{"compound": "Cu₂Mn₂O₇", "space_group": "C2/c", "method": "r2SCAN+U", "volume [A^3/atom]": 12.4}
{"compound": "YMn₂O₆", "space_group": "P3̄1m", "method": "r2SCAN+U", "volume [A^3/atom]": 11.3}
{"compound": "Tl2BeCl4", "space_group": "Pnma", "method": "r2SCAN+rVV10", "volume [A^3/atom]": 25.5}
{"compound": "Cu₂Al₂SeSTe₂", "space_group": "C2", "method": "GGA-PBEsol", "volume [A^3/atom]": 23.0}
{"compound": "CaIn₂SnO₆", "space_group": "R3", "method": "r²SCAN", "volume [A^3/atom]": 13.0}
{"compound": "Hf3Zn2In", "space_group": "P4/mmm", "method": "optB88-vdW", "volume [A^3/atom]": 19.3}
{"compound": "PrYNBr₃", "space_group": "C2/m", "method": "r2SCAN+rVV10", "volume [A^3/atom]": 27.1}
{"compound": "RbCuZrTe3", "space_group": "P21/m", "method": "r2SCAN+rVV10", "volume [A^3/atom]": 31.2}
{"compound": "Cs₂CdO₂", "space_group": "C2/m", "method": "r2SCAN+rVV10", "volume [A^3/atom]": 26.2}
{"compound": "orthorhombic Sr2Si", "space_group": "Pnma", "expt.": "volume 33.35 Å³/atom (diffraction)", "method": "r2SCAN+rVV10", "volume [A^3/atom]": 32.9}
{"compound": "Au2ZnAsS4", "space_group": "I-42m", "method": "GGA-PBEsol", "volume [A^3/atom]": 21.4}
{"compound": "CoPtF6", "space_group": "R-3", "expt.": "volume 12.46 Å³/atom (diffraction)", "method": "r²SCAN", "volume [A^3/atom]": 12.3}
{"compound": "HgUO₄", "space_group": "Cmmm", "method": "r²SCAN", "volume [A^3/atom]": 15.5}
{"compound": "La₁₀NiSi₅", "space_group": "Fmm2", "method": "r²SCAN", "volume [A^3/atom]": 28.2}
{"compound": "NiAgIn₄", "space_group": "P4/mmm", "method": "PET-OMat-S (machine-learned potential)", "volume [A^3/atom]": 22.5}
{"compound": "CoNiV₄Se₈", "space_group": "P1̄", "method": "r²SCAN", "volume [A^3/atom]": 17.0}
{"compound": "Sr3Ca3As4Bi2", "space_group": "P-62m", "method": "GGA-PBEsol", "volume [A^3/atom]": 30.6}
{"compound": "ferruccite (NaBF4)", "space_group": "Cmcm", "expt.": "volume 12.11 Å³/atom (diffraction)", "method": "rev-vdW-DF2", "volume [A^3/atom]": 12.0}
{"compound": "MgAg₃In", "space_group": "P2₁/c", "method": "r²SCAN", "volume [A^3/atom]": 18.9}
{"compound": "HfNbN", "space_group": "P4/nmm", "method": "r²SCAN", "volume [A^3/atom]": 14.1}
{"compound": "Ba₂PtO₄", "space_group": "Cmmm", "method": "SG4", "volume [A^3/atom]": 19.1}
{"compound": "TlV₅Se₈", "space_group": "Cm", "expt.": "TlV5Se8 (C2/m): volume 19.62 Å³/atom (diffraction)", "method": "r²SCAN", "volume [A^3/atom]": 21.3}
{"compound": "lithium aluminum diselenide (LiAlSe₂)", "space_group": "P3̄m1", "method": "PET-MAD-S 1.6 (machine-learned potential)", "volume [A^3/atom]": 18.7}
{"compound": "Ho₅Rh₃", "space_group": "P6₃/mcm", "expt.": "volume 22.50 Å³/atom (diffraction)", "method": "r²SCAN", "volume [A^3/atom]": 22.5}